CoH (cobalt monohydride) [No. 225] was studied in r²SCAN, where its density ρ equals 7.42 g/cm3 and its cohesive energy (E_coh) equals 3.45 eV per atom.
Within PBEsol, ordered K0.5Li0.5TaO3 [No. 146] (at 3 GPa) (remark: doubtful) is found to have a directionally averaged hole effective mass (harmonic mean) of 2.263 m₀.
Within HSE06, Rb3AgO [No. 221] is found to have a calculated Eg of 1.00 eV.
Pb3Po2Se [P-3m1] was studied in r2SCAN+rVV10, where its density ρ equals 9.20 g/cm3, its signed distance to the hull of all other phases (positive above) equals 16 meV atom⁻¹ and its cohesive energy (E_coh) equals 3.25 eV per atom.
Na4LiMg2AlF12 [P21] was studied in r2SCAN, of the electrons alone, at long wavelengths, where its refractive index equals 1.378 and its optical birefringence equals 0.000.
Sc3BeC [Pm-3m] was studied in r²SCAN, where its heat of formation equals -0.29 eV per atom.
Within r²SCAN, Pd5TlSb [No. 123] is found to have a bulk elastic modulus of 142 GPa.
Sc2CoIn [No. 123] was studied in r²SCAN, where its density ρ equals 5.73 g/cm3, its signed distance to the hull of all other phases (positive above) equals -9 meV atom⁻¹, its cohesive energy (E_coh) equals 4.26 eV per atom and its density of states at the Fermi level equals 0.44 per eV per atom.
MnP-type nickel monosilicide (001) (8.3 Å film) was studied in PBE, where its E_vac − EF equals 4.40 eV. Experiment gives NiSi (Pnma) a work function of 4.82 eV.
B1 magnesium oxide (-3.6% biaxial strain in the (111) plane, other dimensions held) was studied in LAK, where its CBM effective mass equals 0.39 m₀.
ScAuGe [P63mc] (at 5 GPa) was studied in PBE, where its volume per atom equals 18.1 Å³/atom. As measured, ScAuGe (P63mc) at ambient pressure has a volume of 18.34 Å³/atom (diffraction).
A 2D sheet of ordered Sb2Se1.5Te1.5 [No. 12] (1 layer) was studied in MACE-MPA-0+D3(BJ) (machine-learned potential), where its cleaving energy equals 0.44 J m⁻².
Hf2Zr3S3 [No. 187] was studied in r²SCAN, where its net magnetization equals 0.00 μ_B/atom.
Fe4Co2NiIr [No. 123] was studied in r²SCAN, where its heat of formation equals -0.14 eV per atom.
L12-ordered NiPd3 (double counting: fixed, kelvin: 600) was studied in PBEsol+DMFT at 600 K with a fixed double counting, where its magnetic-ion contribution to the states at the poorer edge of the DMFT gap (0 if there is no gap or a wide band sets it) equals 0.0 %.
Within HSE06, SrBi2O4 [No. 166] is found to have a calculated lowest direct bandgap of 3.75 eV.